ordered In0.4Ga0.6P [No. 119] by HSE06 -> computed band gap 1.94 eV; vs lab value: In0.4Ga0.6P (alloy, F-43m): band gap 1.85 eV (approximate; 30-35 nm film made by In ion implantation of GaP(111) and annealing)
(10-10)-oriented Co3 Hf1 Zr2 surface [No. 164], film 7.7 angstroms in thickness by HISS -> computed band gap 0.00 eV
B5N3PAs [Imm2] by PBE0 -> computed band gap 2.06 eV
Al2 Ir3 Mo1 [No. 123] by PBEsol+DMFT -> computed band gap 0.00 eV
As2 O6 Sr1 [No. 12] by DSH -> computed band gap 5.81 eV
calcium peroxide [No. 139] by DD-RSH-CAM -> computed band gap 7.20 eV
Ac4 N2 O3 [No. 12] by HSE06 -> computed band gap 2.48 eV
C2 Ge1 Sc3 [No. 194], -2.25% equibiaxial strain in (11-20) by r2SCAN -> computed band gap 0.00 eV
ordered CuSnAs1.5Sb0.5 [No. 5] by PBEsol -> computed band gap 0.00 eV
ordered Sr0.25Ca0.75Te0.5S0.5 [No. 65] by r2SCAN -> computed band gap 2.26 eV
Ru2 Se4 Sn1 [No. 1] by r2SCAN+rVV10 -> computed band gap 0.34 eV
Ge1 Li2 Pb1 S4 [No. 121] by HSE06 -> computed band gap 3.05 eV; vs lab value: band gap 2.41 eV (tetragonal)
Ba1 Mg1 Sn1 [No. 62] by HSE06 -> computed band gap 0.21 eV
Be1 Mg2 Se1 Te2 [No. 44], -1.2% equibiaxial strain in (010) by PBEsol -> computed band gap 1.45 eV
C14H7ClN4O5 [No. 2] by HSE06 -> computed band gap 3.24 eV
NaNiPdO4 [Imma] by HSE06 -> computed band gap 1.91 eV
Ge1 K3 Se3 [No. 12], -1.2% equibiaxial strain in (010) by AK13 -> computed band gap 2.75 eV
Ir1 Mg2 O6 Rh1 [No. 146] by r2SCAN -> computed band gap 0.00 eV
ordered Zr0.75Ti0.25O2 [No. 121], +1.6% (001) biaxial strain, out-of-plane dimension fixed by HSE06 -> computed band gap 5.07 eV
zinc aluminate spinel by WC -> computed band gap 4.06 eV
Au1 Cd1 Rb1 S2 [No. 54] by r2SCAN -> computed band gap 2.40 eV; vs lab value: Au1 Cd1 Rb1 S2 (orthorhombic): band gap 2.81 eV
In1 Te3 Y1 [No. 40] by HSE06 -> computed band gap 1.43 eV
alpha-strontium metasilicate, +2.4% axial strain along [010] at fixed cross-section by HSE06 -> computed band gap 6.30 eV
Ti3O5(OH)2 [C2/m] by PBE0 -> computed band gap 5.67 eV; vs lab value: Ti3O5(OH)2 (layered trititanate, C2/m): band gap 3.65 eV (nanostructure, UV-vis diffuse reflectance)